In the gas phase, barium (Ba) has a first electron affinity of 0.14 eV as a free atom.

The first electron affinity of xenon (Xe) is not positive, as its atom forms no stable anion.